rev-vdW-DF2 run on triclinic AlCu5La12Si3S28 [P1] finished: mean atomic volume = 22.0 A^3/atom
Stillinger-Weber (force field) run on monoclinic Zn5HgS4Te2 [Cm] finished: mean atomic volume = 23.7 A^3/atom
r2SCAN meta-GGA run on zinc-blende GaAs [F-43m], beryllium at the gallium position complexed with beryllium at the gallium position finished: pair binding energy for Be_Ga^{1-} + Be_Ga^{1-} -> (Be_Ga–Be_Ga)^{2-} (> 0 is attractive) = -0.31 eV
r2SCAN meta-GGA run on rhombohedral Y2Se(0001) surface [R-3m] finished: surface formation energy = 0.96 J/m²
r2SCAN+rVV10, against HSE06's band edges run on tetragonal Al2SbAs [I-42d], manganese at the aluminum position finished: EA − EV = 0.29 eV, deepest defect level measured from the nearest band edge = 0.29 eV
r2SCAN meta-GGA run on RbKIn2Pb2 [P4mm] finished: position of the reflectivity dip = 600 nm, dip reflectance = 40 %
r2SCANh run on NaAg15Al16Se8S24 [P1] finished: net magnetization = 0.00 μ_B/atom
HSE06 + spin-orbit coupling run on tetragonal Cu2AgPSe4 [I-42m], mobile holes (h⁺) finished: highest power factor normalised by the relaxation time at 300 K with a Seebeck coefficient of magnitude no less than 100 microvolts per K = 15 ×10¹⁰ W/(m K² s)
r2SCAN meta-GGA run on tetragonal Pa4RaO10 [I4/mmm] finished: total spin moment M_spin with spin–orbit coupling (SOC) = 0.10 μB per formula unit
r2SCANh run on huanzalaite (WMgO4) finished: theoretical bandgap = 4.70 eV [experiment: band gap 4.06 eV (wolframite, monoclinic)]
r2SCAN meta-GGA run on tetragonal CrTa2B2 [P4/mbm] finished: intrinsic resistivity at 300 K = 35.0 uOhm cm
HSE06 hybrid DFT run on trigonal PdLiCsF6 [P312] finished: theoretical min. direct gap = 4.61 eV, theoretical energy gap including spin-orbit interaction = 4.49 eV
r2SCAN meta-GGA run on rhombohedral InTi2N [R-3m] finished: product of resistivity and electron mean free path along the least favourable axis = 18.2 ×10⁻¹⁶ Ω m²
r2SCAN+rVV10 run on tetragonal GaMnAg2Se4 [I-4] finished: shear modulus = 9.7 GPa, Young modulus = 27.7 GPa, Poisson's ratio (μ) = 0.42, mass density = 5.54 g/cc, bulk modulus B = 58.4 GPa, elastic anisotropy index Aᵁ = 1.3
r2SCAN meta-GGA run on AlN (000-1) contacted by HfNi2Si2 finished: interface energy = 2.13 J/m²
PBEsol+D3(BJ) run on gamma-Ge3N4, +3% axial strain along [111] at fixed cross-section finished: energy difference ΔE with respect to the unstrained lattice = 14.09 meV atom⁻¹, axial stress under uniaxial loading (tensile positive) = 15.41 GPa